- YbIr2 (Fd-3m, Z = 8, diffraction): cell volume V (experimental) 416.8 Å³